First-principles data

## Cd4SSeTe2 (R3m)
r2SCAN meta-GGA results
remark: without LO-TO splitting
highest Γ-point phonon frequency: 267 1/cm

## chalcostibite CuSbS2
PET-OMat-S (machine-learned potential) results
remark: without LO-TO splitting
highest Γ-point phonon frequency: 327 1/cm
measured: CuSbS2 (orthorhombic chalcostibite, Pnma): highest zone-centre phonon = 332 cm⁻¹ (film, Raman spectroscopy)

## intermetallic TaBi2 (Pnma, #62)
PET-OMat-S (machine-learned potential) results
remark: without LO-TO splitting
highest Γ-point phonon frequency: 158 1/cm

## 2H-GaS, +3.6% shear strain between [1-100] and [0001]
PET-MAD-S 1.6+D3(BJ) (machine-learned potential) results
remark: without LO-TO splitting
highest Γ-point phonon frequency: 366 1/cm
measured: unstrained GaS (layered hexagonal, P63/mmc): highest zone-centre phonon = 359 cm⁻¹ (Raman spectroscopy)

## NaLa2TaO6 (P21/c), -0.8% biaxial strain in the (010) plane
DFT (PBEsol) results
remark: without LO-TO splitting
highest Γ-point phonon frequency: 728 1/cm

## intermetallic CdY2Ag (P4/mmm, #123), +1.2% biaxial strain in the (001) plane
HISS results
remark: without LO-TO splitting
highest Γ-point phonon frequency: 152 1/cm

## eta-Ti3N2, at 5 GPa
HSE12 results
remark: without LO-TO splitting
highest Γ-point phonon frequency: 598 1/cm

## Sn2B2O5 (P1, #1)
r2SCAN meta-GGA results
remark: without LO-TO splitting
highest Γ-point phonon frequency: 1345 1/cm

## SrAgRhH6 (strontium silver rhodium hydride) (F-43m, #216), on the lattice of CaAgRhH6
DFT (PBEsol) results
remark: without LO-TO splitting
highest Γ-point phonon frequency: 1902 1/cm

## B2 FeSi, +2% biaxial strain in the (110) plane
r2SCAN meta-GGA results
remark: without LO-TO splitting
highest Γ-point phonon frequency: 358 1/cm
measured: unstrained FeSi (cubic B20, P213): highest zone-centre phonon = 454 cm⁻¹ (single crystal, 4 K, far-infrared reflectivity)

## intermetallic BaAu2 (P6/mmm, #191)
r2SCAN meta-GGA results
remark: without LO-TO splitting
highest Γ-point phonon frequency: 107 1/cm

## Pb2Mg2S3Se (R-3m)
PET-OMAD-S (machine-learned potential) results
remark: without LO-TO splitting
highest Γ-point phonon frequency: 323 1/cm

## MnCoRhGe (F-43m)
r2SCAN meta-GGA results
remark: without LO-TO splitting
highest Γ-point phonon frequency: 260 1/cm

## Gd3MnAlS7 (gadolinium manganese aluminum sulfide) (P63, #173)
r2SCAN meta-GGA results
remark: without LO-TO splitting
highest Γ-point phonon frequency: 478 1/cm

## BaSrCdAs2 (barium strontium cadmium arsenide) (Cmc21, #36), -1% biaxial strain in the (001) plane
HSE06 hybrid DFT results
remark: without LO-TO splitting
highest Γ-point phonon frequency: 179 1/cm

## K2AlH5 (potassium aluminum hydride) (P4/mmm, #123)
DFT-LDA results
remark: without LO-TO splitting
highest Γ-point phonon frequency: 1587 1/cm

## hcp Ru (P63/mmc)
BLYP results
remark: without LO-TO splitting
highest Γ-point phonon frequency: 232 1/cm

## Co3Sn2S2 (R-3m)
r2SCAN meta-GGA results
remark: without LO-TO splitting
highest Γ-point phonon frequency: 420 1/cm
measured: highest zone-centre phonon = 385.1 cm⁻¹ (Helicity-resolved Raman scattering at room temperature)

## intermetallic NbFe2Pd8 (C2/m, #12)
PET-OMat-S (machine-learned potential) results
remark: without LO-TO splitting
highest Γ-point phonon frequency: 206 1/cm

## Sb2SiO5 (Cmc21, #36)
MACE-MPA-0 (machine-learned potential) results
remark: without LO-TO splitting
highest Γ-point phonon frequency: 998 1/cm

## CuAlSe2 (copper aluminum selenide) (P63/mmc, #194)
r2SCAN meta-GGA results
remark: without LO-TO splitting
highest Γ-point phonon frequency: 393 1/cm

## intermetallic ZrNi5 (Cmmm, #65), +1.6% uniaxial strain along [010]
PET-OMAD-S (machine-learned potential) results
remark: without LO-TO splitting
highest Γ-point phonon frequency: 261 1/cm

## NH4Be2(BO3)F2 (R3)
r²SCAN+rVV10 results
remark: without LO-TO splitting
highest Γ-point phonon frequency: 3552 1/cm

## Dy2VO5 (Pnma)
r²SCAN+U results
remark: without LO-TO splitting
highest Γ-point phonon frequency: 917 1/cm